First-principles data

* Ir2GeSi (P21/m), (001) slab: learned potential, on a structure that it relaxed and DFT didn't adsorption energy of C by a learned potential, which relaxed the structure 3.78 eV, adsorption energy of CH3 by a learned potential, which relaxed the structure 0.20 eV, adsorption energy of C less that of CH3 by a learned potential, which relaxed the structure 3.57 eV
* Ca2H3I (P-3m1): r2SCAN+rVV10 energy of formation -1.0 eV per atom
* LiMg2Ga (Fm-3m): DFT-r2SCAN volume 18 Å³ per atom [experimental value: volume = 17.72 Å³/atom (diffraction)]
* RuPtAgTi (F-43m): DFT-PBE density of states within about 0.2 eV of the Fermi level 1.040 states/eV per atom, mean Fermi velocity 2.452 10⁵ m/s
* Ba2ScPaO6 (R-3): r2SCAN+rVV10 volume 15 Å³ per atom
* Ba2UO2Br2F4 (I4/mmm): DFT-r2SCAN energy of formation -3.5 eV per atom
* HfSn2SeS5 (P3m1): r2SCAN+rVV10 density 5.19 g/cm³, energy above competing phases 31 meV/atom, cohesive energy 4.43 eV/atom
* WMoTe4 (Cm), sheet, 3 layers: PBE+D3(BJ) cleavage energy 0.6 J/m²
* YCoGa3Ge (I4mm): DFT-r2SCAN density 6.90 g/cm³, cohesive energy 4.02 eV/atom, states at Fermi level 0.25 per eV per atom
* Hg2SSe (P3m1), -3% biaxial strain in the (0001) plane: Stillinger-Weber (force field) lowest optical phonon at the zone centre (negative if imaginary) 49.59 cm⁻¹
* BeZnSe2 (R3m), +1% isotropic strain within the (0001) plane: DFT-PBEsol elastic constant C33 139.9 GPa, elastic constant C44 33.77 GPa, energy relative to the unstrained cell 1.491 meV/atom, mean in-plane stress, positive in tension 1.422 GPa, Poisson's ratio (Hill average) 0.269, longitudinal speed of sound in a polycrystal 4.891 km/s
* SmGa3Al (I-4m2): DFT-r2SCAN (remark: 4f moments left out) net moment 0.0 μB per atom
* MgZn2O3 (I4/mmm), uniaxial strain ∥ [001]: -2.25%: DFT-PBEsol (remark: doubtful) mean transverse strain 0.828 %
* ThOsBe (Imma): r2SCAN+rVV10 net moment 0.0 μB per atom
* AlWCAs (P3m1): DFT-PBEsol density of states within about 0.2 eV of the Fermi level 0.533 states/eV per atom, mean Fermi velocity 6.567 10⁵ m/s, shear modulus (Hill average) 43.15 GPa, Young's modulus (Hill average) 117.9 GPa, elastic constant C11 219.0 GPa, elastic constant C12 150.8 GPa
* OsO2 (C2/m): DFT-PBEsol volume 10 Å³ per atom [experimental value: OsO2 (P42/mnm): volume = 10.75 Å³/atom (diffraction)]
* WMoGe (R3m): PET-OMat-S (machine-learned potential) shear modulus (Hill average) 63.42 GPa, Young's modulus (Hill average) 168.2 GPa, elastic constant C11 215.7 GPa, elastic constant C12 91.33 GPa, elastic constant C13 133.4 GPa, elastic constant C33 390.4 GPa
* CsCaCl3 (I4/mcm): r2SCAN+rVV10 energy of formation -2.7 eV per atom
* CdZnBr4 (C2/m), sheet, 2 layers: PET-OMAD-S+D3(BJ) (machine-learned potential) cleavage energy 0.3 J/m²
* ZrSiC2 (R3m), +0.75% uniaxial strain along [0001]: DFT-PBE computed smallest direct gap 0.995 eV
* ScFeCo2B2 (Cmmm): DFT-PBE density 6.42 g/cm³, energy above competing phases 19 meV/atom, cohesive energy 5.76 eV/atom, states at Fermi level 0.76 per eV per atom
* GaAl3As4 (P-43m): DFT-PBEsol hole mass (harmonic mean over directions) 0.194 m_e
* In2BAs3 (I-4m2): PET-MAD-S 1.6 (machine-learned potential) volume 23 Å³ per atom
* Cs2SiN2 (C2/m): DFT-HSE06 computed least direct gap 2.13 eV